Ca₂MnO₃ [Immm], +1.2% [010] uniaxial strain; DFT (LDA); highest spin magnetic moment among all atomic sites: 4.283 Bohr magnetons
BaFeLa₂S₅ [I4/mcm], magnetic ordering: ferromagnetic; DFT-PBEsol; highest spin magnetic moment among all atomic sites: 3.013 Bohr magnetons
H₆MnNa₃ [R3̄], -3.6% (112̄0) biaxial strain; DFT (LDA); highest spin magnetic moment among all atomic sites: 2.333 Bohr magnetons
Cl₆CsNiRh [P3̄1m], [112̄0], [11̄00] shear strain component = +4.5%; DFT-HSE06; highest spin magnetic moment among all atomic sites: 1.511 Bohr magnetons
O₄TaV [P2₁/c], (010) surface plane, slab thickness = 4.7 Å; DFT-HSE06; highest spin magnetic moment among all atomic sites: 1.610 Bohr magnetons
CuGdO₂ [P6₃/mmc]; DFT-r2SCAN; highest spin magnetic moment among all atomic sites: 6.741 Bohr magnetons
CdHgVO4 [Cm]; optB88-vdW; highest spin magnetic moment among all atomic sites: 0.963 Bohr magnetons
CdCoF5 [Immm], spins alternating (110) planes; DFT-PBEsol; highest spin magnetic moment among all atomic sites: 3.028 Bohr magnetons; E − E(FM start): -91.65 meV per Co atom
BeMn₃O₆ [R3]; LDA+U; highest spin magnetic moment among all atomic sites: 4.576 Bohr magnetons
F₂NpO₂ [R3̄m], uniaxially strained by +3% along [112̄0], zero transverse strain; HISS; highest spin magnetic moment among all atomic sites: 0.822 Bohr magnetons
Fe₂MgMnN [P4/mmm], -1% (001) biaxial strain; sX-LDA; highest spin magnetic moment among all atomic sites: 3.936 Bohr magnetons
CrNbO₆Sr₂ [C2/m], external pressure of 6 GPa; HSE12 (remark: not the ground state); highest spin magnetic moment among all atomic sites: 2.544 Bohr magnetons
CCrHfN [Cm]; DFT-PBEsol; highest spin magnetic moment among all atomic sites: 1.850 Bohr magnetons
tavorite FFeLiO₄S [P1̄]; DFT-r2SCAN; highest spin magnetic moment among all atomic sites: 3.541 Bohr magnetons
CrInPt₂ [P4/mmm]; r2SCAN+SOC; highest spin magnetic moment among all atomic sites: 3.753 Bohr magnetons; largest orbital moment magnitude on any atom: 0.038 Bohr magnetons
Mg2ZnCu2O5 [Imm2], on the lattice of Mg2ZnCd2O5; HISS; highest spin magnetic moment among all atomic sites: 0.829 Bohr magnetons
MnO₄Pd, 2D slab; r2SCAN+rVV10; highest spin magnetic moment among all atomic sites: 2.716 Bohr magnetons
Cr₄InNiSe₈ [F4̄3m]; HSE12 (remark: doubtful); highest spin magnetic moment among all atomic sites: 3.193 Bohr magnetons
CrO₄Y [I4₁/amd], (110) surface plane, slab thickness = 5.0 Å; BLYP; highest spin magnetic moment among all atomic sites: 0.886 Bohr magnetons
Br₄MnRb₂ [Fmmm], -2% [001] uniaxial strain; DFT-HSE06; highest spin magnetic moment among all atomic sites: 4.503 Bohr magnetons
CrAsS4, sheet; DFT (LDA); highest spin magnetic moment among all atomic sites: 2.300 Bohr magnetons
O [P4₂/mnm]; HSE06+D3(BJ); highest spin magnetic moment among all atomic sites: 0.644 Bohr magnetons
Mn₂Sb₂Yb [P3̄m1]; vdW-DF2 (remark: 4f moments left out); highest spin magnetic moment among all atomic sites: 3.813 Bohr magnetons [observed: ordered moment 3.6 μB (trigonal CaAl2Si2-type, for Mn, neutron diffraction)]
CuMoP₂Se₆ [C2/c]; DFT-HSE06; highest spin magnetic moment among all atomic sites: 2.419 Bohr magnetons
F₆MnTc [Fm3̄m], alternating spin-up and spin-down (001) planes; DFT-HSE06; highest spin magnetic moment among all atomic sites: 4.631 Bohr magnetons
La₂NiO₁₂Sr₂W₂ [R3̄m]; DFT-PBEsol; highest spin magnetic moment among all atomic sites: 1.523 Bohr magnetons [observed: La2NiO12Sr2W2 (R-3): ordered moment 1.84 μB (for Ni, 1.7 K, neutron powder diffraction)]
PtS₈Sn₂V [P2/m], -1.2% [100] uniaxial strain; DFT-HSE06 (remark: doubtful: the cells may be in different spin or electronic states, so their differences needn't come from the stated change); highest spin magnetic moment among all atomic sites: 1.124 Bohr magnetons
FeI₃ [R3̄]; TASK; highest spin magnetic moment among all atomic sites: 3.926 Bohr magnetons
HfVO4 [C2/m], +2.4% biaxial strain in the (001) plane; MS2; highest spin magnetic moment among all atomic sites: 1.005 Bohr magnetons
CoPtPd2 [I-4m2]; HSE12; highest spin magnetic moment among all atomic sites: 2.651 Bohr magnetons
CrCuSe₄ [P2/m], lattice fixed to that of CrAuSe₄; DFT-HSE06; highest spin magnetic moment among all atomic sites: 3.162 Bohr magnetons
O₆Ta₂V [C2/m]; rev-vdW-DF2+U+SOC; highest spin magnetic moment among all atomic sites: 2.712 Bohr magnetons; largest orbital moment magnitude on any atom: 0.052 Bohr magnetons